Formula, Symmetry, Case, measured, Theory, Remark, Theoretical band gap [eV]
CdIn2GeO6, R3, -, -, DD-r2SCANH, -, 3.6
Cu7Te4, P-3m1, -, -, HSE06 hybrid DFT, -, 0.0
scheelite-type YVO4, -, -, "YVO4 (zircon, I41/amd): band gap 3.8 eV (single crystal, optical absorption and reflectance)", MVS, -, 3.2
AgZn5, "P-62m, hexagonal", -, -, OFR2, -, 0.0
Ba4P2O, "Cmce, orthorhombic", -, -, HSE06 hybrid DFT, -, 1.6
HgCoPuO6, P-31c, -, -, HSE06 hybrid DFT, -, 2.0
ordered Mg0.125Zn0.875Te, "I-42m, tetragonal", -, -, HSE06 hybrid DFT, -, 2.3
Dy2Sn2O7, "Fd-3m, cubic", -, -, HSE06 hybrid DFT, 4f levels left out, 4.5
InS, "Pnnm, orthorhombic", -3.6% biaxial strain in the (100) plane, "unstrained InS (β, orthorhombic, Pnnm): band gap 2.07 eV (indirect)", r2SCAN meta-GGA, -, 2.3
GeS2, "P4_2/nmc, tetragonal", "+3% uniaxial strain along [001], other dimensions held", unstrained GeS2 (amorphous): optical gap 3.15 eV, r2SCAN0, -, 3.3
TaW2C2, "C2/m, monoclinic", -, -, SG4, -, 0.0
La3PbN2, I4/mmm, -, -, WC, -, 0.0
Mg4CoO5, "P-1, triclinic", -, -, r2SCAN+U, -, 3.4
AlBN2, "Pmc2_1, orthorhombic", -2.4% biaxial strain in the (100) plane, -, DFT-LDA, -, 4.6
Zr9O2N4, P-3c1, -, -, HSE06 hybrid DFT, -, 0.0
K3Mn2InCl9, P-3m1, -, -, HSE06 hybrid DFT, -, 0.3
Lu4Hf3S12, "C2/m, monoclinic", -, -, HSE06 hybrid DFT, -, 2.3
AgIn4AlTe8, "P-42m, tetragonal", -, -, HSE06 hybrid DFT, -, 1.2
KGaS2, "I4/mcm, tetragonal", -, -, DD-PBE0+SOC, -, 4.6
Pd3Au4Zn4, "Immm, orthorhombic", -, -, r2SCAN meta-GGA, -, 0.0
CuMgV2O6, "C2, monoclinic", -, -, r2SCAN+U, -, 0.5
Rb2In2B2P4O16(OH)2, P-1, -, -, HSE06 hybrid DFT, -, 6.3
CsRbCdFeH6, "P3m1, trigonal", on the lattice of CsRbMgFeH6, -, optB88-vdW, -, 1.4
Sr2PdGe, "R3m, rhombohedral", -, -, HSE06 hybrid DFT, -, 0.0
Co2P3O10, "P2_1/m, monoclinic", -, -, r2SCAN+U, -, 0.3
CaInVF6, P312, -1.5% uniaxial strain along [0001], -, HSEsol, -, 3.2
Sn2AlNbO6, "Pmm2, orthorhombic", on the lattice of Pb2AlNbO6, -, r2SCAN meta-GGA, -, 1.5
BaMg2Bi2O8, "R-3, rhombohedral", -, -, evGW@r2SCAN, -, 3.3
K2CuP2O7, "Pnma, orthorhombic", -, -, HSE06 hybrid DFT, -, 4.3
Y2TeS2, "P-3m1, trigonal", -, -, HSE06 hybrid DFT, -, 2.4
Co2HfIn, "P4/mmm, tetragonal", -, -, r2SCAN meta-GGA, -, 0.0
CsRbAuI, "R3m, rhombohedral", -, -, r2SCAN+rVV10, -, 3.2